Calculated properties

| crystal | space group | system | experiment | functional | remark | result |
|---|---|---|---|---|---|---|
| GaCaBaF<sub>7</sub> | P2/c, monoclinic | - | - | r²SCAN | - | highest LO frequency of the IR-active modes 581 cm-1 |
| cubic CoGa(110) grown on cubic GaP(110) | - | - | - | r2SCAN+rVV10 | this method failed a lab check: work of separation | work of separation (WoS) 1.58 J/m2 |
| K<sub>3</sub>H<sub>2</sub>F | P-3m1, trigonal | - | - | PBEsol+D3(BJ) | - | electron effective mass m* 0.55 mₑ |
| B4 MgS | - | input structure: wurtzite (B4) | MgS (Fm-3m): highest zone-centre phonon = 240 cm⁻¹ (infrared spectroscopy) | PET-OMAD-S (machine-learned potential) | without LO-TO splitting | maximum zone-center phonon frequency (no LO-TO splitting) 335 cm-1 |
| Mn<sub>4</sub>MgGe<sub>3</sub> | Ama2, orthorhombic | - | - | r²SCAN | - | V/N 15.1 Å³/atom |
| SrSc2S4 | Pnma | holes | - | HSE06 with spin–orbit coupling | - | maximum power factor divided by relaxation time at room temperature 4.9 ×10¹⁰ W/(m K² s); maximum power factor divided by relaxation time at 600 K 15 ×10¹⁰ W/(m K² s); maximum power factor divided by relaxation time at 900 K 27 ×10¹⁰ W/(m K² s) |
| Al<sub>4</sub>NiY<sub>2</sub>Ge<sub>2</sub> | I4/mmm, tetragonal | - | - | r²SCAN | - | σ<sub>abs</sub>/V for a small spherical nanoparticle in water at λ = 400–700 nm 11 μm²/μm³; σ<sub>abs</sub>/V for a small spherical nanoparticle in water at λ = 700–1350 nm 5.3 μm²/μm³ |
| InHf2Te4 | P2/m | - | - | r2SCAN+rVV10 | - | shear modulus G 22.1 GPa; Young's modulus E 52.8 GPa; Poisson's ratio 0.19; crystal density 7.32 g/cm3; inverse volume compressibility 26.4 GPa; A^U 1.4 |
| Al<sub>4</sub>YZn | P-3m1, trigonal | - | - | GGA-PBEsol | without LO-TO splitting | maximum zone-center phonon frequency (no LO-TO splitting) 434 cm-1 |
| chalcopyrite GaAgS<sub>2</sub> | I-42d, tetragonal | gallium-site vacancy | - | HSE | further charges may be stable | E(2+/1+) - E<sub>VBM</sub> 0.03 eV; E<sub>CBM</sub> - E(2+/1+) 2.22 eV |
| SrCl<sub>6</sub>F<sub>2</sub> | P-1, triclinic | - | - | r2SCAN+rVV10 | - | 3p-projected electron count per Cl site in the occupied bands 4.9; occupied Cl 3p band centre relative to the VBM -2.56 eV; 2p-projected electron count per F site in the occupied bands 5.7; occupied F 2p band centre relative to the VBM -2.40 eV |
| Pt2NiSi | Fmmm | - | - | r²SCAN | - | worst-axis resistivity scaling figure of merit ρ<sub>0</sub> × λ 36.5 ×10⁻¹⁶ Ω m² |
| La<sub>5</sub>Ca | P-62m, hexagonal | - | - | r²SCAN | - | ħω_p 1.76 eV; Fermi-surface rms average of v<sub>F</sub> 1.80 ×10⁵ m/s; electrical resistivity times electron MFP 30.5 ×10⁻¹⁶ Ω m²; lowest plasma frequency ω<sub>p</sub> 1.60 eV; highest plasma frequency ω<sub>p</sub> in any direction 2.04 eV; ρλ along the most favorable axis 23.8 ×10⁻¹⁶ Ω m² |
| Sn<sub>2</sub>InSe<sub>4</sub> | I-42d, tetragonal | absolute temperature 300 K | - | r2SCAN+rVV10 | - | heat-carrier mean free path (median) 16 nm; κ-weighted median phonon speed 1.5 km s⁻¹; median phonon lifetime (heat-carrying modes) 9.9 ps |
| Mg2Al2S3Te2 | P-3m1 | - | - | M06 | - | calculated bandgap 3.65 eV |
| C<sub>14</sub>H<sub>20</sub>N<sub>2</sub>O<sub>4</sub> | C2/c, monoclinic | - | - | r2SCAN+rVV10 shifted to the HSE06 gap | - | refractive index in the long-wavelength limit 1.74; optical permittivity ε<sub>opt</sub> 3.01; real refractive index (589 nm) 1.78; long-wavelength refractive-index anisotropy 0.362; birefringence at a wavelength of 589 nm 0.416; Abbe no. 22 |
| Pt(111) in contact with ZrO<sub>2</sub>(111) (baddeleyite type) | - | - | - | r2SCAN+rVV10 | - | interface distance d<sub>int</sub> 1.86 angstrom |
| C<sub>7</sub>H<sub>15</sub>B<sub>10</sub>N | P-1, triclinic | - | - | HSE | - | calculated bandgap 5.29 eV |
| SnGaAu<sub>2</sub>Sr | Imm2, orthorhombic | - | - | PBEsol+D3 | doubtful: it includes the strain energy of another functional's geometry | formation enthalpy -0.58 eV atom⁻¹ |
| AlCuGeSe<sub>4</sub> | I-4, tetragonal | - | - | HSE06 with spin–orbit coupling | - | σ<sub>aa</sub>/τ at zero doping and T = 900 K 5e-05 ×10¹⁸ per Ω m s; c-axis electrical conductivity per relaxation time σ/τ of the undoped material at 900 K 4.6e-05 ×10¹⁸ per Ω m s |
| UK<sub>2</sub>Cl<sub>8</sub> | C2/m, monoclinic | - | - | r2SCAN+rVV10 shifted to the HSE06 gap | - | b-axis refractive index at 589 nm 1.63; refractive index at 589 nm in a direction 5° from the a axis 1.71; refractive index (589 nm, nearly ⊥ ab plane) 2.04 |
| Gd<sub>3</sub>SbO<sub>7</sub> | Cmcm, orthorhombic | - | - | r²SCAN | - | elastic constant C<sub>11</sub> 249 GPa; elastic constant C<sub>12</sub> 100 GPa; elastic constant C<sub>13</sub> 107 GPa; elastic constant C<sub>22</sub> 287 GPa; elastic constant C<sub>23</sub> 119 GPa; elastic constant C<sub>33</sub> 302 GPa |
| V3Mn2Co | P4/mmm | - | - | r²SCAN | - | magnetization M 0.27 μB/atom |
| C7H6CuN5 | P21 | - | - | r2SCAN+rVV10 | - | in-plane electron mass 7.2 mₑ; DOS effective mass m<sub>d</sub>* of the conduction band 12 mₑ; effective density of states in the conduction band at room temperature 1.1e+21 cm^-3; ΔE to next CB 0.00 eV; effective mass of holes 11 mₑ; hole eff. mass (in-plane) 7.6 mₑ |
| Sn<sub>2</sub>InNaBr<sub>8</sub> | P2/m, monoclinic | - | - | r2SCAN+rVV10 | - | hull distance 48 meV per atom; cohesive energy E<sub>c</sub> 2.88 eV atom⁻¹; crystal density 4.39 g/cm3; energy of formation including the spin-orbit interaction -0.996 eV atom⁻¹ |
| NiPdGe | P4/nmm | - | - | r²SCAN | - | bulk modulus 177 GPa |
| PdCa<sub>3</sub> | Pnma, orthorhombic | - | - | r²SCAN | - | crystal density 2.99 g/cm3; energy above the convex hull of competing phases 0 meV per atom; cohesive energy E<sub>c</sub> 3.01 eV atom⁻¹; Fermi-level density of states 0.59 per eV per atom |
| body-centered cubic Ta(110) grown on tetragonal BaAu<sub>2</sub>O<sub>4</sub>(112) | - | - | - | r2SCAN+rVV10 | - | minimum atom–atom distance between film and substrate 1.82 angstrom; interfacial dipole -0.388 eV |
| VRa<sub>4</sub>N<sub>4</sub> | P-1, triclinic | - | - | r2SCAN+rVV10 | - | hull distance 36 meV per atom; cohesive energy E<sub>c</sub> 4.34 eV atom⁻¹; crystal density 7.70 g/cm3; energy of formation including the spin-orbit interaction -0.924 eV atom⁻¹ |
| GaZr<sub>2</sub> | I4/mcm, tetragonal | - | - | r²SCAN | - | R at λ = 450 nm 50 %; R at λ = 550 nm 47 %; R at λ = 633 nm 49 %; R at λ = 650 nm 50 % |
| PbNa<sub>2</sub>Br<sub>4</sub> | Cmmm, orthorhombic | - | - | r²SCAN | - | V/N 31.6 Å³/atom |
| GdB<sub>12</sub> | Fm-3m, cubic | - | - | r²SCAN | - | maximum spin moment within an atomic sphere 6.96 Bohr magnetons |